First-principles data

DFT (r2SCAN) run on YBiO3 [No. 161], hole trapped by its own lattice distortion finished: energy gain upon self-trapping = 0.54 eV, height of the level above the top of the valence band = 1.37 eV, lattice distortion energy = 0.83 eV, hopping barrier = 0.25 eV
r2SCAN+rVV10 run on C6H4O2NI [No. 4] finished: average volume per atom = 12.3 Å3/atom; vs experiment: volume 12.93 Å³/atom (213 K, diffraction)
r2SCAN+rVV10 run on C14H14MnN2O5S2 [C2/c] finished: mean onsite force constant of the nitrogen atoms = 615 N/m, mean onsite force constant of the hydrogen atoms = 233 N/m, mean onsite force constant of the manganese atoms = 132 N/m, mean onsite force constant of the carbon atoms = 779 N/m, mean onsite force constant of the oxygen atoms = 439 N/m, mean onsite force constant of the sulfur atoms = 305 N/m
DFT (r2SCAN) run on Ag2Al2Se3Te [No. 5], (001) plane strained biaxially by -3% finished: a-axis lattice constant = 12.27 Å, b lattice parameter = 5.861 Å, lattice parameter c = 6.345 Å, density ρ = 5.196 g/cm^3, average nearest-neighbor distance = 2.475 Å, minimum distance from Al to its nearest neighbors = 2.380 Å
r2SCAN+U run on CaNiF4 [No. 140] finished: site-resolved magnetic moment (Ni) = 1.73 Bohr magnetons, site-resolved magnetic moment (F) = 0.04 Bohr magnetons
DFT (r2SCAN) run on Mg5RhAu2In2 [P4/mbm] finished: Rh-site Vzz = -10.3 ×10²¹ V/m², EFG asymmetry (Rh) = 0.00, In-site Vzz = 7.21 ×10²¹ V/m², EFG asymmetry (In) = 0.24, magnitude of the In quadrupole coupling constant = 135 MHz, highest pure quadrupole resonance frequency of indium = 22.3 MHz
hybrid DFT (HSE06) run on Ta2O3(TeO3)2 [No. 14] finished: average volume per atom = 15.1 Å3/atom; vs experiment: volume 14.55 Å³/atom (diffraction)
CHGNet 0.3.0 (machine-learned potential) run on Pt3Mn4Cu [I4/mmm], at 15 GPa finished: average volume per atom = 12.7 Å3/atom
DFT (r2SCAN) run on Sr2Ni [C2/m], (401) surface finished: vacuum work function = 2.56 eV
DFT (r2SCAN) run on Fe3Sc5O12 [No. 157] finished: magnetic moment per atom = 0.00 μB per atom
HSE06+SOC run on Bi4Ti3O12 [Pc], holes finished: (S²σ/τ)_max at T = 300 K = 8.1 ×10¹⁰ W/(m K² s), (S²σ/τ)_max at T = 600 K = 10 ×10¹⁰ W/(m K² s), (S²σ/τ)_max at T = 900 K = 12 ×10¹⁰ W/(m K² s)
r2SCAN+D3 run on D024 HfPd3 [P63/mmc] finished: average volume per atom = 15.5 Å3/atom; vs experiment: volume 15.57 Å³/atom (diffraction)
hybrid DFT (HSE06) run on Hf5Co [No. 123] (remark: without LO-TO splitting) finished: maximum zone-center phonon frequency (no LO-TO splitting) = 175 1/cm
DFT (LDA) run on CsKLi2TiSe4 [No. 3] (remark: doubtful: it includes the strain energy of another functional's geometry) finished: excess enthalpy over a mechanical mixture of C222 K2Li2TiSe4 and C222 Cs2Li2TiSe4 = 4.169 meV/atom
DFT (r2SCAN) run on CoTi6N4 [No. 63] finished: average volume of cobalt atoms by Bader partitioning = 19.7 Å^3, average volume of titanium atoms by Bader partitioning = 9.0 Å^3, average volume of nitrogen atoms by Bader partitioning = 11.4 Å^3
r2SCANh, of the electrons alone, at long wavelengths run on Tl2SnO3 [Pnma] finished: Δn = 0.355, real part of the refractive index = 2.473